Simulation summary

| Formula | Space group | System | Method | Result | experiment |
|---|---|---|---|---|---|
| trigonal BiCl₆CsGe | P312 | lattice fixed to that of CsGeBiBr₆ | HISS | calculated smallest valence-to-conduction band gap at the same k-point 4.258 eV | - |
| hexagonal As₄Ca₃P₂Sr₃ | P-62m | lattice fixed to that of Ba₃Sr₃As₄P₂ | TASK | calculated smallest valence-to-conduction band gap at the same k-point 1.364 eV | - |
| C18H4I4N4S4 | P-1 | at 6 GPa | M06-HF | calculated smallest valence-to-conduction band gap at the same k-point 6.662 eV | - |
| cubic ordered Mg₀.₂₅Zn₀.₇₅O | P-43m | under an applied pressure of 4 GPa | HSE06 | calculated smallest valence-to-conduction band gap at the same k-point 2.993 eV | Mg0.25Zn0.75O (alloy, P63mc): band gap = 3.83 eV (film, optical absorption) |
| rhombohedral Al₄As₃In₃P₄ | R3m | under an applied pressure of 4.5 GPa | LAK | calculated smallest valence-to-conduction band gap at the same k-point 1.837 eV | - |
| tetragonal Ga₂In₅Sb₇ | I-4m2 | - | AK13 | calculated smallest valence-to-conduction band gap at the same k-point 0.252 eV | - |
| MgZnO2 | R3m | +3.6% biaxial strain in the (10-10) plane | evGW0@r²SCAN | calculated smallest valence-to-conduction band gap at the same k-point 3.701 eV | MgZnO2 (alloy, P63mc): band gap = 4.5 eV (film) |
| orthorhombic Au₂S₄SiSr | I222 | - | DD-r²SCANH | calculated smallest valence-to-conduction band gap at the same k-point 3.061 eV | - |
| tetragonal CdO₃Zn₂ | I-4m2 | lattice fixed to that of MgZn₂O₃ | PBEsol | calculated smallest valence-to-conduction band gap at the same k-point 0.146 eV | - |
| orthorhombic tridymite (O₂Si) | C222₁ | biaxially strained by +2.4% in the (010) plane, cell otherwise fixed | DSH | calculated smallest valence-to-conduction band gap at the same k-point 10.62 eV | unstrained O2Si (P42/mnm): optical gap = 8.75 eV (single crystal, 290 K, optical absorption threshold) |
| orthorhombic BrHgI | Cmc2₁ | - | HSE06+D3 | calculated smallest valence-to-conduction band gap at the same k-point 3.359 eV; median optical transition energy E_med 6.734 eV | BrHgI (alloy, Cmc21): band gap = 2.7 eV (approximate absorption edge from UV-vis diffuse reflectance) |
| tetragonal LaNbO₄ | I4₁/a | +0.8% isotropic strain within the (001) plane | r2SCAN | calculated smallest valence-to-conduction band gap at the same k-point 4.715 eV | LaNbO4 (C2/c): optical gap = 4.35 eV (from a fit that allows for excitons, at an unstated temperature, by diffuse reflectance, on a powder) |
| trigonal AsInLi | P-3m1 | lattice fixed to that of LiInP | HSE12 | calculated smallest valence-to-conduction band gap at the same k-point 1.378 eV | - |
| YTaN2O | Ima2 | - | HSE06 | calculated smallest valence-to-conduction band gap at the same k-point 2.276 eV | YTaN2O (alloy, Pnma): band gap = 2.1 eV (diffuse reflectance) |
| orthorhombic Ca₄N₂Se | Cmcm | - | DD-r²SCANH | calculated smallest valence-to-conduction band gap at the same k-point 2.349 eV | - |
| monoclinic ordered Ge₀.₇₅Si₀.₂₅ | C2/m | - | PBEsol | calculated smallest valence-to-conduction band gap at the same k-point 0.392 eV | - |